At the r2SCAN with HSE06 band edges level, AlAs(001) with a NiSi overlayer (remark: this method failed a lab check: a barrier's change between two contacts on one III–V crystal; this method failed a lab check: a barrier's change between two nitrides or other such compounds on Si or Ge) shows a Schottky barrier Φn of 0.88 eV and a Schottky barrier Φp of 1.11 eV. According to hybrid DFT (HSE06), Fd-3m Si(110) on I-42d ZnSiAs2(110) (remark: not checked against measurements) has a VBM of Si relative to ZnSiAs2 of 0.07 eV and a CBM of Si relative to ZnSiAs2 of -0.49 eV. At the r2SCAN+rVV10 with HSE06 band edges level, As vacancy in InAsS4 in I-4 (remark: further charges may be stable) shows a PL FWHM (300 K, electron capture, initial charge 0) of 0.46 eV. According to r2SCAN+U, NaGd2WO6 in No. 12 has a distance to the convex hull of 113 meV atom⁻¹ and a calculated density of 7.71 g/cm3. At the DFT (r2SCAN) level, the (01-18) surface of Y4Se3S in R-3m shows a vacuum work function of 2.63 eV. At the DFT (r2SCAN) level, In14SnSb in No. 38 shows an enthalpy of formation of 0.01 eV/atom. At the r2SCAN+rVV10 level, I-42d CuInTe2(001) grown on Fm-3m MgSe(100) shows a work of separation (WoS) of 0.28 J m-2, a minimum distance across the interface d_min of 2.98 Å and a potential step due to the interface dipole of 0.34 eV. At the DFT (PBEsol) level, CoNiAgSb4 in No. 12 ((010) in-plane biaxial strain of +0.5%) shows a volume per atom of 20.1 Å3/atom. According to r2SCAN+U, MnTiO3 in No. 167 has an avg. Bader vol. (Mn) of 10.4 Å3, an avg. Bader vol. (Ti) of 6.7 Å3 and an avg. Bader vol. (O) of 12.0 Å3. At the r2SCAN+rVV10 level, TiN(001) on Zr-ended SrZrO3(101) (orthorhombic perovskite structure) shows an interfacial distance of 2.09 Å. According to r2SCAN with HSE06 band edges, an Al antisite on the N site (Al(N)) in ScAl7N8 in No. 8 (4b site (0.03, 0.26, 0.18), under growth conditions most favorable to the defect) (remark: further charges may be stable) has a formation energy at the VBM for charge state +4 of -4.98 eV, a formation energy at the VBM for charge state +3 of -2.80 eV, a formation energy at the VBM for charge state +2 of -0.05 eV, a formation energy at the VBM for charge state +1 of 3.05 eV, a formation energy at the VBM for charge state 0 of 6.58 eV and a formation energy at the VBM for charge state -1 of 11.72 eV. According to r2SCAN with spin–orbit coupling, Co4Ni5 in No. 87 has a m_orb(Co) for M ∥ c of 0.070 μB and an orbital contribution to the Co magnetic moment with spins oriented along the a axis of 0.069 μB. According to r2SCAN with HSE06 band edges, an In-on-Zn substitution (In(Zn)) in alpha-ZnP2O6 (at the chemical potential limit most favorable to the defect) (remark: further charges may be stable) has a midgap formation energy of 0.17 eV. At the DFT (PBEsol) level, the (001) facet of orthorhombic Ni3Sb (treated as non-magnetic) shows a vacuum work function of 4.68 eV. According to DFT (r2SCAN), Li3Sc2PuSe6 in No. 12 has a Pu spin moment magnitude (with SOC) of 4.59 μB. At the r2SCAN with HSE06 band edges level, a Cl-on-S substitution (Cl(S)) in K2ZnSb(SH)S3 in No. 2 (Wyck. 2i, x/a = 0.01, y/b = 0.8, z/c = 0.29) shows a zero-phonon line for hole capture in charge state 0 of 1.93 eV, a lattice relaxation energy for hole capture by the 0 charge state of 0.96 eV, an average vibrational quantum for hole capture by a center of charge 0 of 18 meV, a lower limit on the Huang–Rhys factor for hole capture by a center of charge 0 of 52.8, a crossing-point barrier for nonradiative multiphonon hole capture by the center in charge state 0 of 0.24 eV and a peak photon energy emitted if hole capture by the 0 charge state is radiative of 0.97 eV. According to r2SCAN+U shifted to the HSE06 gap, Hg2VF8 in No. 12 has a refractive index along the b axis at 589 nm of 1.68, a refractive index at 589 nm in a direction 51° from the a axis of 1.76 and a n at 589 nm along the indicatrix axis 31° from the crystallographic c axis of 1.81. At the DFT (r2SCAN) level, the (111) facet of Ca2GaNbO6 in No. 12 (terminated by 2 O over O) shows an outward displacement of the outermost O atoms relative to the slab centre of -0.15 Å. According to r2SCAN+rVV10 with HSE06 band edges, a Cl-on-S substitution (Cl(S)) in Ag3TaS4 in No. 215 has a zero-phonon line energy E_ZPL for capture of an electron by the defect with charge 0 of 1.39 eV and a reorganisation energy λ for electron capture by a centre of charge 0 of 1.32 eV. At the DFT (r2SCAN) level, vacancy-ordered double perovskite Cs2PbCl6 in No. 225 shows a lowest zone-center optical phonon frequency (negative if imaginary) of 48.08 cm⁻¹, a lattice thermal conductivity at 300 K, averaged over x, y and z of 0.400 W/mK and a mean phonon thermal conductivity κph at 300 K, excluding phonon-isotope scattering of 0.401 W/mK. According to MACE-MPA-0 (machine-learned potential), MnFe3In4 in P4/mmm has a volume per atom of 16.8 Å3/atom. At the r2SCAN+rVV10 level, rock-salt TlCl in No. 225 shows a band-gap shift per unit pressure of -159 meV/GPa, a calculated bandgap volume deformation potential αV of 3.94 eV, a calculated direct-gap volume deformation potential aV of 3.94 eV and a B of 24.8 GPa. As measured, TlCl (Pm-3m) has a bulk modulus of 24 GPa (adiabatic). At the r2SCAN+rVV10 level, Bi2InSe4 in No. 166 shows a density of states at the Fermi level of 0.85 per eV per atom. According to hybrid DFT (HSE06), the (010) facet of La3BiO3 in No. 12 (terminated by La3BiO3 over La3BiO3, from the bulk band edges) has a surface ionization potential of 2.63 eV. At the hybrid DFT (HSE06) level, Zn3SeTe2 in No. 21 ((001) in-plane biaxial strain of -1.5%) shows a length of lattice vector a of 4.202 Å, a b-axis length of 7.084 Å, a unit-cell edge length c of 9.618 Å, a calculated density of 6.151 g/cm3, an average nearest-neighbor distance of 2.595 Å and a shortest Zn nearest-neighbour distance of 2.537 Å. At the r2SCAN with spin–orbit coupling level, In2SeS in P3m1 (remark: The undoped crystal's own electrons and holes change the coefficient by 10 μV/K or more up to 10¹⁸ per cm³ at 900 K, and the second set's often at heavier doping and lower temperature too. Those values hang on the gap, and on giving electrons and holes the same relaxation time. r2SCAN usually makes a gap too narrow. HSE06 gives these bands a gap of 1.04 eV) shows an intrinsic carrier concentration at 600 K of 1.3e+16 cm^-3 and an intrinsic carrier concentration at 900 K of 3.6e+17 cm^-3. At the SG4 level, TaRh in No. 11 (remark: without LO-TO splitting) shows a highest phonon wavenumber at q = 0 (without LO–TO splitting) of 214 cm⁻¹. According to DFT (r2SCAN), Ti3Nb in No. 139 has a principal EFG component Vzz at the Nb site of -9.89 ×10²¹ V/m², an EFG asymmetry parameter η at the Nb site of 0.00, a magnitude of e²qQ/h at the Nb site of 76.5 MHz and a highest nuclear quadrupole resonance frequency of niobium of 12.8 MHz. At the DFT (r2SCAN) level, Rh2PtGe in Cmcm shows a magnetisation μ0M of 0.17 T and a spin polarization at the Fermi level of -20 %. At the hybrid DFT (HSE06) level, Na3CrF6 in No. 206 shows a volume per atom of 13.3 Å3/atom. In the lab, Na3CrF6 (P21/c) shows a volume of 12.39 Å³/atom (diffraction). At the r2SCAN+rVV10 level, Rb2CeBr4F2 in No. 12 shows an enthalpy of formation of -2.49 eV/atom. According to r2SCAN+rVV10, BaB6 in No. 221 has an enthalpy of formation of -0.52 eV/atom. Experiment gives BaB6 (Pm-3m) a formation enthalpy of -79.6 kcal/mol, or -0.493 eV/atom (298 K).